Crystal; Space group; System; experiment; Functional; γ_el [mJ/(mol K²)]
V2GaC; R-3m; -; -; PBEsol+DMFT; 6.672
PtNi2CuRu4; P4mm; -; -; PBEsol+DMFT; 28.824
ZrNiCuAl; F-43m; -; -; PBEsol+DMFT; 4.500
PtNi4; I4/m; -; -; PBEsol+DMFT; 65.90
Hf3NbC2N2; P4/mmm; -; -; PBEsol+DMFT; 5.952
MnSi2; P4/mmm; -; -; PBEsol+DMFT; 11.337
Ta2Nb3Hg; Cmmm; -; -; PBEsol+DMFT; 13.410
BaRu2Ge2; Fddd; +1.5% biaxial strain in the (010) plane; -; PBEsol+DMFT; 3.955
Ti3Te; Pm-3n; -; -; PBEsol+DMFT; 19.224
Mg2Co4AsP3; Amm2; -; -; PBEsol+DMFT; 17.03
MgTiGa2; P4/mmm; +0.8% uniaxial strain along [001]; -; PBEsol+DMFT; 4.336
MoIr; P4/mmm; -; -; PBEsol+DMFT; 2.552
NbW2Mo; Immm; -; -; PBEsol+DMFT; 3.992
Co3Cu8; C2/m; -; -; PBEsol+DMFT; 95.37
MgPdPtGe2; I-4m2; -; -; PBEsol+DMFT; 4.575
RuCo8; I4/mmm; on the lattice of RuIr8; -; PBEsol+DMFT; 618.39
ThCr2Si2-type ErFe2Ge2(100) surface; -; 3.9 Å film; -; PBEsol+DMFT; 62.95
cubic Laves phase YCo2; Fd-3m; -1.6% biaxial strain in the (111) plane; unstrained YCo2 (Fd-3m): Sommerfeld coefficient 36.3 mJ/(mol K²); PBEsol+DMFT; 11.802
Ti3TlN; Pm-3m; -; -; PBEsol+DMFT; 11.490
LaTiPt2Zn; I-4m2; -; -; PBEsol+DMFT; 16.780
LiLuNiGe(110) surface; F-43m; 4.3 Å film; -; PBEsol+DMFT; 2.248
TaW6Ti; P4/mmm; -; -; PBEsol+DMFT; 9.720
Co; P6/mmm; (0001) surface, 5.6 Å film; -; PBEsol+DMFT; 30.13
NbFe3; Pm-3m; -; -; PBEsol+DMFT; 36.708
NbCo2; P6_3/mmc; -1.6% biaxial strain in the (0001) plane; unstrained NbCo2 (MgCu2 type, Fd-3m): Sommerfeld coefficient 18.9 mJ/(mol K²); PBEsol+DMFT; 14.220
MoCo2; Immm; -; -; PBEsol+DMFT; 21.219
A15 V3Pt; Pm-3n; -; -; PBEsol+DMFT; 19.524
ZrWCoSi2; F222; -; -; PBEsol+DMFT; 23.790
Zr6FeGa2; P-62m; -; -; PBEsol+DMFT; 25.929
Ti5Co3; P4/mmm; at 9 GPa; -; PBEsol+DMFT; 24.664
LaCo2Ga2B; P4/mmm; +1.12% shear strain between [100] and [001]; -; PBEsol+DMFT; 31.974
iron monoaluminide (FeAl); Imma; +2% biaxial strain in the (001) plane; -; PBEsol+DMFT; 32.72